Computed values

DFT-r2SCAN run on Ag2InTe3 in No. 44 finished: computed band-gap energy = 0.0 eV
DFT-HSE06 run on Cu2AlBS4 in No. 82, nitrogen incorporated on the sulfur sublattice finished: acceptor ionization energy (−/0) = 0.51 eV, Ec − ε(−/0) = 2.49 eV
r2SCAN+rVV10 run on Tl2UZr2Se6 in C2/m finished: magnetic moment = 0.3 μB per atom
DFT-r2SCAN run on U2RuGa8 in P4/mmm finished: orbital-resolved DOS at EF for U 6d (eV⁻¹ per U atom) = 0.29, orbital-resolved DOS at EF for U 5f (eV⁻¹ per U atom) = 0.77, orbital-resolved DOS at EF for Ru 4d (eV⁻¹ per Ru atom) = 0.40, orbital-resolved DOS at EF for Ga 4s (eV⁻¹ per Ga atom) = 0.018, orbital-resolved DOS at EF for Ga 4p (eV⁻¹ per Ga atom) = 0.14
r2SCAN+U run on AgCuO2 in No. 166 finished: bulk modulus K = 149 GPa [experiment: AgCuO2 (C2/m): bulk modulus 118.2 GPa (high-pressure X-ray powder diffraction to 36 GPa)]
PBEsol on HSE06 bands run on thortveitite-type scandium disilicate, conduction electrons finished: ħω_max = 152 meV
r2SCAN+rVV10 run on P63/mmc Ta2GaC(0001) on F-43m AlP(110) (remark: this method failed a lab check: work of separation) finished: work of separation (WoS) = 3.07 J/m²
DFT-r2SCAN run on Sc2CoGaC in No. 123 finished: stiffness coefficient c11 = 257 GPa, stiffness coefficient c12 = 25.7 GPa, stiffness coefficient c13 = 62.0 GPa, stiffness coefficient c33 = 273 GPa, stiffness coefficient c44 = 68.5 GPa, stiffness coefficient c66 = 52.4 GPa
r2SCAN+SOC run on Ba4Hf3S10 in No. 139 (remark: The undoped crystal's own electrons and holes change the coefficient by 10 μV/K or more up to 10¹⁹ per cm³ at 900 K, and the second set's often at heavier doping and lower temperature too. Those values hang on the gap, and on giving electrons and holes the same relaxation time. r2SCAN usually makes a gap too narrow. HSE06 gives these bands a gap of 1.43 eV) finished: intrinsic Seebeck coefficient at 600 K = -632 μV K⁻¹, intrinsic Seebeck coefficient at 900 K = -423 μV K⁻¹
DFT-r2SCAN run on BaSrCaWO6 in No. 2 finished: NN W–O separation = 1.92 Å, NN Ca–O separation = 2.28 Å, NN Sr–O separation = 2.56 Å, NN Ba–O separation = 2.71 Å
DFT-PBEsol run on YbFCl in No. 129, P = 6 GPa (remark: doubtful: two programs disagree under PBEsol; 4f levels left out) finished: computed Eg^dir = 5.393 eV
r2SCAN+rVV10 run on Y4CSb2 in No. 139 finished: computed band-gap energy = 0.0 eV